{"compound": "Heusler Mn2VAl", "space_group": "Fm-3m", "method": "r2SCAN+D4", "spin magnetic moment μ_S on the manganese atom [Bohr magnetons]": 3.26, "spin magnetic moment μ_S on the vanadium atom [Bohr magnetons]": 1.99, "measured": "ordered moment 1.5 μB (for Mn, give or take 0.3, by neutron diffraction), ordered moment 0.9 μB (for V, by neutron diffraction)"}